Computed values

[r²SCAN] PuSbO5 [C2/c, #15]: ΔE_hull = 0.0 meV per atom, atomization energy per atom = 5.12 eV per atom, theoretical density = 7.64 g/cc, formation energy with SOC = -2.298 eV per atom
[r²SCAN+rVV10] NaLiB2N2H10 [P-1, #2]: hole effective mass mh* at 2° from [100] = 1.0 m_e, hole effective mass mh* at 5° from the (001) normal = 18 m_e, hole mass 11° off the (010) normal = 32 m_e
[r²SCAN] sodium phosphite [P21/c, #14], at 300 K: κL = 1.8 W/(m·K), isotopically pure κph = 1.8 W/(m·K), lattice thermal conductivity at a crystallite size of 100 nm = 1.6 W/(m·K), thermal diffusivity due to phonons = 0.80 mm²/s, constant-volume heat capacity = 2.30 MJ/(m³ K)
[r²SCAN+U] cobalt orthogermanate [R-3m, #166]: Bader partial charge averaged over Co sites = 1.42 e, Bader partial charge averaged over Ge sites = 2.43 e, Bader partial charge averaged over O sites = -1.32 e
[r²SCAN+rVV10] CaInTe2 [P4/mmm]: band center ε_5p − EF of occupied Te states = -2.74 eV
[r²SCAN+U] ZnNiO2 [P4/mmm, #123]: bulk modulus K = 203 GPa
[r²SCAN] BiBO3 [R-3c]: volume per atom = 13.0 Å^3/atom [experimental value: BiBO3 (P21/c): volume = 13.07 Å³/atom (diffraction)]
[r²SCAN+rVV10] orthorhombic MoGe2(101) on a fcc Cu(100) substrate: separation work = 3.28 J m⁻², shortest interatomic distance across the interface = 2.32 Å, CPD = 0.00790 eV
[r²SCAN+U] Rb2Np3HfO12 [R-3m, #166]: ΔE_hull = 41 meV per atom, theoretical density = 6.40 g/cc
[r²SCAN] Mg6CdIn [P-6m2, #187]: plasma frequency ωp = 5.92 eV, root-mean-square Fermi velocity = 9.24 ×10⁵ m/s, resistivity–mean free path product (ρλ) = 13.8 ×10⁻¹⁶ Ω m², minimum plasma energy ħω_p = 5.79 eV, ħω_p (max) = 5.99 eV, electrical resistivity times electron mean free path (ρ·λ) for transport along the best axis = 13.7 ×10⁻¹⁶ Ω m²
[r²SCAN] Cu2CdSnTe4 [I-42m], Te 3d core level, reference: NiTe2, in space group 164: binding energy EB (E_VBM = 0) = 572.86 eV, XPS chemical shift = 0.24 eV, initial-state core-level shift = -0.45 eV, screening contribution to the core-level shift = 0.69 eV
[r²SCAN] sapphire (alumina), aluminum-site zinc neighboring aluminum-site germanium (Zn(Al)–Ge(Al)) (remark: some electrons of Ge_Al–Zn_Al(-4) may be the host's own; Ge_Al–Zn_Al(-4) may not be converged): metastable transition level (-3/-4) above Ev = 7.37 eV